DFT results

## niobium(II) oxide [Pm-3m], double counting: following, kelvin: 600
PBEsol+DMFT at 600 K, paramagnetic results
paramagnet's gap by DMFT: 0.0 eV
mass enhancement by DMFT: 1.1
electronic heat capacity coefficient γ by DMFT, per formula unit: 2.6 mJ/(mol K²)
paramagnet's largest lasting local moment along one axis by DMFT: 0.1 μB
largest instantaneous local moment along one axis by DMFT: 1.58 μB
observed: NbO (NaCl type, Pm-3m): band gap 0 eV (a metal, no gap); NbO (ordered defect NaCl, Pm-3m): Sommerfeld coefficient 2.48 mJ/(mol K²)

## NiTi3S6 [R-3], double counting: fixed, kelvin: 600
PBEsol+DMFT at 600 K with a fixed double counting, paramagnetic results
paramagnet's gap by DMFT: 0.0 eV
mass enhancement by DMFT: 1.5
electronic heat capacity coefficient γ by DMFT, per formula unit: 13.7 mJ/(mol K²)
paramagnet's largest lasting local moment along one axis by DMFT: 0.3 μB
largest instantaneous local moment along one axis by DMFT: 1.51 μB
observed: Ni0.3333TiS2 (alloy): band gap 0 eV (a metal, no gap), Sommerfeld coefficient 10 mJ/(mol K²)

## quadruple perovskite LaCu$_3$Ru$_4$O$_{12}$, double counting: fixed, kelvin: 600
PBEsol+DMFT at 600 K with a fixed double counting, paramagnetic results
paramagnet's gap by DMFT: 0.0 eV
mass enhancement by DMFT: 1.8
electronic heat capacity coefficient γ by DMFT, per formula unit: 98.5 mJ/(mol K²)
paramagnet's largest lasting local moment along one axis by DMFT: 0.8 μB
largest instantaneous local moment along one axis by DMFT: 1.66 μB
observed: LaCu3Ru4O12 (Im-3): Sommerfeld coefficient 137.6 mJ/(mol K²) (at a low temperature, from the specific heat, on a polycrystal)

## V3Sb2 [C2/m], double counting: fixed, kelvin: 600
PBEsol+DMFT at 600 K with a fixed double counting, paramagnetic results
paramagnet's gap by DMFT: 0.0 eV
mass enhancement by DMFT: 1.5
electronic heat capacity coefficient γ by DMFT, per formula unit: 20.7 mJ/(mol K²)
paramagnet's largest lasting local moment along one axis by DMFT: 0.5 μB
largest instantaneous local moment along one axis by DMFT: 2.00 μB
observed: V3Sb2 (R-3m): band gap 0 eV (a metal, no gap), Sommerfeld coefficient 18.5 mJ/(mol K²) (at low temperatures, from the heat capacity, on a polycrystal)